Calculated properties

We ran r²SCAN, quasi-harmonic to first order, at constant pressure, with the electrons' part, if any on zincblende ZnS and found that its r2SCAN-calculated heat capacity Cp at 300 K is 45.2 J/(mol K). Experimentally, it has a heat capacity of 44.8 J/(mol K) (300 K, multispectral grade, hot isostatically pressed).
When Mg3Ni2AuH3 (Pmmm) is calculated with r²SCAN, quasi-harmonic to first order, at constant pressure, the r2SCAN-calculated heat capacity Cp at 300 K is 174.6 J/(mol K).
We ran r²SCAN, quasi-harmonic to first order, at constant pressure, with the electrons' part, if any on zircon-type LuPO4 and found that its r2SCAN-calculated heat capacity Cp at 300 K is 99.6 J/(mol K). Experimentally, it has a heat capacity of 99.72 J/(mol K) (298.15 K, fit to adiabatic and drop calorimetry).
When Ag3SO4 (Fm-3m) is calculated with r²SCAN+D4, quasi-harmonic to first order, at constant pressure, the r2SCAN-calculated heat capacity Cp at 300 K is 155.2 J/(mol K).
When Ba2 O3 Tl2 (I213, #199) is calculated with r²SCAN, quasi-harmonic to first order, at constant pressure, with the electrons' part, if any, the r2SCAN-calculated heat capacity Cp at 300 K is 169.4 J/(mol K).
We ran r²SCAN, quasi-harmonic to first order, at constant pressure on B1 N1 Ti2 (Cmcm, #63) and found that its r2SCAN-calculated heat capacity Cp at 300 K is 72.4 J/(mol K).
When Na2 O5 Pb1 Sr2 (C2, #5) is calculated with r²SCAN, quasi-harmonic to first order, at constant pressure, with the electrons' part, if any, the r2SCAN-calculated heat capacity Cp at 300 K is 220 J/(mol K).
When CaBe2Ge2-type PrNi2As2 is calculated with r²SCAN, quasi-harmonic to first order, at constant pressure, with the electrons' part, if any, the r2SCAN-calculated heat capacity Cp at 300 K is 123.0 J/(mol K).